Calculated properties

Crystal; Space group; Case; measured; Theory; Result
orthorhombic MnCu₃; Pmmn; -; -; DFT-r2SCAN; "second-order elastic constant C44 40.8 GPa; second-order elastic constant C55 47.2 GPa; second-order elastic constant C66 36.1 GPa"
tetragonal Ti₃Mo₂Pt; P4/mmm; at 4 GPa; -; HISS; V/N 15.1 Å3/atom
orthorhombic CoAg₂Ni₆Cu₆; Fmm2; at 6 GPa; -; DFT-PBEsol; net magnetization 0.29 μB/atom
CaCu4As3; P4/mmm; (102) surface; -; DFT-r2SCAN; γ_surf 0.40 J/m2
CoMoTeO6; P21212; at 300 K; -; r2SCAN+U+rVV10; "κ_ph 2.6 W/m-K; lattice thermal conductivity κ_l in the absence of isotopic disorder 2.6 W/m-K; lattice thermal conductivity at a grain size of 100 nm 2.2 W/m-K; thermal diffusivity of the lattice 1.1 mm²/s; volumetric specific heat at constant volume 2.46 MJ/(m³ K); heat-capacity-weighted mean anharmonic linewidth relative to frequency (%) 3.0"
hcp elemental magnesium; P6₃/mmc; -; shear modulus = 17.3 GPa (single crystal, Hill average of measured single-crystal constants), Young's modulus = 44.7 GPa (hexagonal, 298 K), Poisson's ratio = 0.29 (polycrystal, 295 K), C11 = 59.28 GPa (hcp, single crystal, 298 K, adiabatic), C12 = 25 GPa (hcp, single crystal, 298 K), C13 = 22 GPa (hexagonal, single crystal); HSEsol; "orientation-averaged shear modulus G 21.0 GPa; isotropic Young's modulus 53.3 GPa; ν (polycrystalline) 0.268; c11 63.2 GPa; c12 27.3 GPa; c13 22.5 GPa"
triclinic Ti₃O₅(SeO₃); P1; -; -; DFT-r2SCAN; "second-order elastic constant C45 -9.9 GPa; second-order elastic constant C46 2.6 GPa; second-order elastic constant C56 -7.4 GPa"
Zr8N5; P-4m2; dilute Ag solute; -; DFT-r2SCAN; "ΔH_sol(Ag) 2.04 eV; ΔH_sol(Ag) at saturation 2.11 eV; Ag-induced volume change per dopant atom 0.0 Å3"
hexagonal caesium hydride (CsH); P6₃/mmc; -; CsH (Fm-3m): density = 3.4 g/cm³ (298 K); DFT-r2SCAN; "unit cell dimension a 4.376 Å; c-axis lattice parameter 7.606 Å; crystal density 3.526 g/cm^3; mean distance to the closest neighbouring atom 3.162 Å"
Cs3SmU2S6; C2/m; -; -; r2SCAN+rVV10; "local magnetic moment on Sm excluding 4f moments 0.05 Bohr magnetons; local magnetic moment on U excluding 4f moments 2.55 Bohr magnetons"
trigonal Ba₂SrBi₂; P3̄m1; -; -; r2SCAN+rVV10; splitting of the top two valence bands 1.06 eV
Ru2MnAl; P4/mmm; -; -; DFT-r2SCAN; "N_4d(E_F) of Ru in states/(eV·Ru atom) 0.72; N_3d(E_F) of Mn in states/(eV·Mn atom) 0.37; N_3p(E_F) of Al in states/(eV·Al atom) 0.11"